Computed values

Formula & Symmetry & Method & Bulk modulus [GPa] & observed \\
\hline
Cs5GeO3(NH)(NH2) & C2/m & r2SCAN & 20 & - \\
Ti$_3$Sm$_2$BaO$_{10}$ & Cmcm, No. 63 & r2SCAN & 148 & - \\
ZrSiS (zirconium silicon sulfide) & P4/nmm, No. 129 & PBE0 & 142 & bulk modulus = 141 GPa (tetragonal PbFCl-type, high-pressure synchrotron XRD) \\
Sc$_2$Hg$_2$Cu$_2$TeS$_5$ & P1, No. 1 & PBEsol & 63 & - \\
CdZnSe2 & I-42d & r²SCAN+rVV10 & 61 & - \\
Cu$_2$Ba$_2$SeSF$_2$ & P4mm, No. 99 & r2SCAN & 63 & - \\
InZn$_3$Zr$_{12}$ & P4/mmm, No. 123 & r2SCAN & 98 & - \\
Sc3Rh5B2 & P4/mbm & r2SCAN & 189 & - \\
Ce$_5$LaN$_6$ & C2/m, No. 12 & r2SCAN & 122 & - \\
ordered MnAs$_{0.25}$P$_{0.75}$ & Pmm2, No. 25 & r2SCAN & 68 & - \\
PdIrNi2 & P4/mmm & r2SCAN & 230 & - \\
RuPt$_9$Mg$_2$ & P4/mmm, No. 123 & r2SCAN & 229 & - \\